DFT results

At the DFT-r2SCAN level, the (001) facet of CaIrIn<sub>4</sub> (Pmma, no. 51) (Ca-terminated, with 2 In beneath) shows a surface relaxation Δz of the outer Ca atoms (relative to the slab center, outward positive) of -0.20 Å.
According to WC, CoPd<sub>3</sub> (I4/mmm, no. 139) has a net magnetization of 0.73 μB/atom. Experiment gives CoPd3 (alloy, Fm-3m) a saturation moment per atom of 0.85 μB (magnetic induction).
At the r2SCAN and r2SCAN+rVV10 level, CdIn<sub>4</sub>P<sub>4</sub>Se (R3m, no. 160) shows a highest linear electro-optical (Pockels) coefficient of 3.67 pm/V, a (n³r)_max of 101 pm/V and a largest electro-optic n³r normalised to the permittivity along the field of 8.31 pm/V.
According to DFT-r2SCAN, Rb2Ag(SCN)3 (P21/c) has a m<sub>h</sub>* (3° from c) of 1.9 m0, a b-axis hole effective mass of 4.4 m0 and a hole effective mass at 3° from the normal to the bc plane of 23 m0.
According to DFT-r2SCAN, IrNb<sub>4</sub>S<sub>8</sub> (P6<sub>3</sub>/mmc, no. 194) has an Ir 5d PDOS at E<sub>F</sub> (states/eV/Ir atom) of 0.40, a Nb 4d PDOS at E<sub>F</sub> (states/eV/Nb atom) of 0.41 and a S 3p PDOS at E<sub>F</sub> (states/eV/S atom) of 0.095.
At the r2SCAN+rVV10 level, vacancy-ordered double perovskite cesium hexabromoplatinate (Fm-3m, no. 225) (at 300 K) shows an upper cut-off frequency enclosing 50% of the integrated spectral thermal conductivity κ(ω) for 100 nm grains of 27 cm-1 and an upper cut-off frequency enclosing 90% of the integrated spectral thermal conductivity κ(ω) for 100 nm grains of 48 cm-1.
According to r2SCAN+U, vanadium dioxide (I4/m, no. 87) has a formation energy per atom of -2.38 eV/atom. Experiment gives V2O4 (P21/c) a formation enthalpy of -342 kcal/mol (298 K).
At the DFT-r2SCAN level, YSiF<sub>7</sub> (P2<sub>1</sub>, no. 4) (at 600 K) shows a median mean free path of heat-carrying phonons of 3.2 nm, a median speed of heat-carrying phonons of 2.9 km/s and a median lifetime of heat-carrying phonons of 1.1 ps.
According to DFT-r2SCAN, the (110) facet of chalcopyrite cadmium silicon arsenide has a surface formation energy of 0.62 J/m^2.
At the DFT-r2SCAN level, Y<sub>2</sub>Pt<sub>5</sub>Cu<sub>2</sub>Au (P4/mbm, no. 127) shows an unscreened Drude plasma energy of 3.28 eV, a smallest principal Drude plasma energy ħω_p of 3.07 eV, an energy of the lowest-lying plasmon of 12.86 eV, a plasmonic figure of merit −ε′/ε″ at 633 nm of 0.12, a total solar absorptance of an opaque surface of 39 % and a visible transmittance T<sub>vis</sub> at a film thickness of 10 nm of 20 %.
According to r2SCAN+U+rVV10 shifted to the HSE06 gap, C<sub>3</sub>H<sub>4</sub>FeO<sub>5</sub> (Pc, no. 7) has a RI (589 nm, ⊥ bc plane) of 1.58, a refractive index at 589 nm for light polarized along b of 1.64 and an index of refraction for c-polarized light (589 nm) of 1.75.
According to DFT (LDA), an Au dopant on a Hg site (site 2 of 2) in MgHgSe<sub>2</sub> (P1, no. 1) (25% Au) has a calculated highest occupied to lowest unoccupied eigenvalue gap of 0.000 eV.
According to r2SCAN+DMFT at 600 K with a fixed double counting, Fe4CoRh3 (Im-3m) (double counting: fixed, bands: r2scan, kelvin: 600) has a magnetic-ion contribution to the states at the poorer edge of the DMFT gap (0 if there is no gap or a wide band sets it) of 0.00 % and a mean long-time local moment on iron in dynamical mean-field theory of 2.70 μ_B.
According to r2SCAN+rVV10, UDy2Cs3S6 (C2/m, No. 12) has an absolute local spin moment on U with SOC included and 4f moments omitted of 2.43 μ_B and a net non-4f spin moment including spin–orbit interaction of 2.90 μB per formula unit.
At the r2SCAN+rVV10 level, the hexagonal Ru (10-10)/monoclinic HfO<sub>2</sub> (10-1) interface (remark: this method failed a lab check: work of separation) shows a separation work of 1.72 J/m^2.
At the DFT-r2SCAN level, Co5Ni3 (I-4m2) shows an electronic density of states at the Fermi level N(E<sub>F</sub>) of 0.73 per eV per atom.
At the HSE06+D3(BJ) level, rock-salt mercury sulfide shows a calculated band gap of 0.00 eV. Measurements on HgS (α (trigonal)) find a band gap of 2.0 eV.
At the DFT-r2SCAN level, FrCaH<sub>3</sub> (Pm-3m, no. 221) (at 300 K) shows an upper cut-off frequency enclosing 50% of the integrated spectral thermal conductivity κ(ω) for 100 nm grains of 134 cm-1 and an upper cut-off frequency enclosing 90% of the integrated spectral thermal conductivity κ(ω) for 100 nm grains of 169 cm-1.
According to DFT-r2SCAN, Ba<sub>6</sub>Sr<sub>8</sub>Ca (R-3, no. 148) has a C11 of 18.4 GPa, a C12 of 6.7 GPa, a C13 of 4.9 GPa, a C33 of 20.6 GPa, a C44 of 4.7 GPa and a C14 of 2.6 GPa.
At the PET-OMAD-S+D3(BJ) (machine-learned potential) level, InGa<sub>7</sub>Se<sub>7</sub>S (P3m1, no. 156) (+2% biaxial strain in the (0001) plane) shows an E(ε) − E(0) of 6.251 meV per atom and a ⟨σ<sub>∥</sub>⟩ (tension positive) of 2.098 GPa.
According to DFT-r2SCAN, ScMg2Pd2Ga (Pmc21) has a spectral width of the hyperbolic regime of 0.00 eV and an average interband contribution to Im(ε) in the 800–2500 nm range of 48.
At the DFT-HSE06 level, Sr<sub>3</sub>Ga<sub>2</sub>TaO<sub>9</sub> (P-3m1, no. 164) shows a calculated band gap of 0.00 eV.
According to r2SCAN+rVV10, La<sub>8</sub>Sb<sub>3</sub>AsTe<sub>4</sub> (R-3m, no. 166) has a magnitude of the As quadrupole coupling constant of 7.56 MHz and a position of the highest-frequency peak in the arsenic NQR spectrum of 3.78 MHz.
According to DFT-r2SCAN, Nb<sub>3</sub>Ni<sub>2</sub>Pt<sub>3</sub> (Immm, no. 71) has an electronic density of states at the Fermi level N(E<sub>F</sub>) of 0.86 per eV per atom.
At the DFT-HSE06 level, C<sub>8</sub>H<sub>6</sub>ClNO<sub>2</sub> (P2<sub>1</sub>2<sub>1</sub>2<sub>1</sub>, no. 19) shows a calculated minimum direct energy gap of 4.25 eV and a calculated band gap with SOC of 4.24 eV.
At the DFT-HSE06 level, gadolinium scandate (P6<sub>3</sub>/mmc, no. 194) shows a calculated minimum direct energy gap of 4.81 eV.
At the DFT-r2SCAN level, Pd8Sn2B (Immm) shows a worst-axis ρ<sub>0λ</sub> of 18.7 ×10⁻¹⁶ Ω m².
According to DFT-r2SCAN, Li<sub>2</sub>PbUSe<sub>4</sub> (P2/m, no. 10) has a DOS effective mass m<sub>d</sub>* of the conduction band of 3.6 m0, a N<sub>c</sub> at room temperature of 1.7e+20 per cm³, an energy difference from the first conduction band to the next with the same spin of 0.18 eV, a m<sub>h</sub> of 2.1 m0, a density of states effective mass of holes of 4.2 m0 and a N<sub>V</sub> (300 K) of 2.1e+20 per cm³.
At the r2SCAN + spin-orbit coupling level, Cu<sub>2</sub>CdSnSeS<sub>3</sub> (Cm, no. 8) (remark: The undoped crystal's own electrons and holes change the coefficient by 10 μV/K or more up to 10¹⁸ per cm³ at 300 K, up to 10¹⁹ at 600 K and up to 10²⁰ at 900 K, and the second set's often at heavier doping and lower temperature too. Those values, of which some even have their sign reversed, hang on the gap, and on giving electrons and holes the same relaxation time. r2SCAN usually makes a gap too narrow. HSE06 gives these bands a gap of 0.97 eV) shows an intrinsic thermopower along the most conductive direction at room temperature of -297 μV K⁻¹, an intrinsic thermopower along the most conductive direction at 600 K of -147 μV K⁻¹, an intrinsic thermopower along the most conductive direction at 900 K of -109 μV K⁻¹, a 300 K undoped thermopower along the axis of second-highest σ of -246 μV K⁻¹, a 600 K undoped thermopower along the axis of second-highest σ of -128 μV K⁻¹ and a 900 K undoped thermopower along the axis of second-highest σ of -83 μV K⁻¹.
At the DFT-r2SCAN level, Fe<sub>5</sub>Zn<sub>2</sub>Al (I4/mmm, no. 139) shows a site-resolved magnetic moment (Zn) of -0.08 μ_B and a site-resolved magnetic moment (Al) of -0.15 μ_B.
According to DFT-HSE06, MgAu2HF11 (P21/c) has a calculated monolayer bandgap E<sub>g</sub> of 4.32 eV.
According to DFT-r2SCAN, Ca<sub>2</sub>ScPuO<sub>6</sub> (P2<sub>1</sub>/c, no. 14) has a magnetization of 0.27 T.